Calculated properties

Q: What does r2SCAN+rVV10 give for orthorhombic In5As3Se3 (Pmm2)?
A: The volume is 29.0 Å³ per atom.

Task: estimate the r2SCAN+U result for Ca2MnAlO5 (Ima2).
Answer: volume 12.0 Å³ per atom
Experimentally, it has a volume of 11.87 Å³/atom (diffraction).

Task: estimate the DFT (r2SCAN) result for monoclinic AgNa5S3 (C2/c).
Answer: volume 22.1 Å³ per atom

Task: estimate the DFT (LDA) result for trigonal GeSi3 (P-3m1).
Answer: volume 20.3 Å³ per atom

Q: What does DFT (r2SCAN) give for monoclinic AuPtCa4 (C2/c)?
A: The volume is 29.0 Å³ per atom.

Task: estimate the DFT-PBEsol result for BaSr3AsGe3 (Pmm2).
Answer: volume 28.7 Å³ per atom

Q: What does DFT (r2SCAN) give for monoclinic Al3CuMg (P21/m)?
A: The volume is 16.0 Å³ per atom.

Q: What does r2SCAN+U give for Cu2MgTi2Ta2O12 (Pnnn)?
A: The volume is 10.9 Å³ per atom.

Task: estimate the PET-OMat-S (machine-learned potential) result for HfRu2Cd (P4/mmm).
Answer: volume 16.7 Å³ per atom

Task: estimate the r2SCAN+rVV10 result for tetragonal GaInZnTe4 (I-4).
Answer: volume 32.0 Å³ per atom

Task: estimate the DFT (r2SCAN) result for tetragonal PtNi3Ca2Si4 (P-4m2).
Answer: volume 15.4 Å³ per atom

Task: estimate the DFT-PBEsol result for orthorhombic CaRbCsFI3 (Imm2).
Answer: volume 38.4 Å³ per atom

Q: What does DFT (r2SCAN) give for monoclinic Pb5SrTe6 (C2/m) (at 1.5 GPa)?
A: The volume is 34.3 Å³ per atom.

Task: estimate the LC-ωPBE result for zinc blende SiGe (+3.6% biaxial strain in the (111) plane).
Answer: volume 21.5 Å³ per atom

Task: estimate the DFT (r2SCAN) result for a chemically disordered alloy of Y0.125Ga1.875O3 (C2/m).
Answer: volume 10.8 Å³ per atom

Task: estimate the PET-OMat-S (machine-learned potential) result for hexagonal InTi4N2S (P-6m2) (+1.2% biaxial strain in the (11-20) plane).
Answer: volume 13.7 Å³ per atom

Task: estimate the hybrid DFT (HSE06) result for hexagonal AgCsTe (P63/mmc).
Answer: volume 38.3 Å³ per atom

Q: What does DFT (r2SCAN) give for layered perovskite MgRb2F4?
A: The volume is 16.2 Å³ per atom.

Q: What does r2SCAN+U give for monoclinic Al3FeSr2O8 (P21)?
A: The volume is 14.1 Å³ per atom.

Task: estimate the DFT-PBEsol result for trigonal PbCuF6 (P-3) (remark: doubtful).
Answer: volume 14.4 Å³ per atom

Task: estimate the DFT-PBEsol result for monoclinic NaK2RbBr4 (P2/m) (+3% biaxial strain in the (001) plane).
Answer: volume 35.2 Å³ per atom

Q: What does DFT (r2SCAN) give for trigonal KCsTeF6 (P312)?
A: The volume is 23.7 Å³ per atom.

Task: estimate the SevenNet-l3i5 (machine-learned potential) result for orthorhombic Ni14MoV (Imm2).
Answer: volume 11.1 Å³ per atom

Task: estimate the vdW-DF-C09 result for K4AuCuAs2 (C2/m).
Answer: volume 27.2 Å³ per atom

Task: estimate the DFT (r2SCAN) result for rhombohedral Nb2HfC2 (R-3m).
Answer: volume 13.5 Å³ per atom

Q: What does DFT (r2SCAN) give for tetragonal Zn8Ag4La (I4/mmm)?
A: The volume is 17.3 Å³ per atom.

Q: What does DFT-PBEsol give for cubic YGe (F-43m)?
A: The volume is 33.3 Å³ per atom.

Q: What does DFT (r2SCAN) give for orthorhombic MgB2C2 (Cmce)?
A: The volume is 9.5 Å³ per atom.

Q: What does MS-B86bl give for tetragonal CuK4CsO2S (P4/mmm)?
A: The volume is 30.4 Å³ per atom.

Q: What does HISS give for monoclinic TlSbF4 (C2) (-1% biaxial strain in the (001) plane)?
A: The volume is 20.9 Å³ per atom.
Measurements on unstrained TlSbF4 (P21/c) find a volume of 18.04 Å³/atom (diffraction).

Task: estimate the DFT (r2SCAN) result for tetragonal AlScN2 (P4/nmm) (at 1.5 GPa).
Answer: volume 10.0 Å³ per atom

Task: estimate the DFT (r2SCAN) result for monoclinic ZnMgPb2Se4 (Pm).
Answer: volume 30.9 Å³ per atom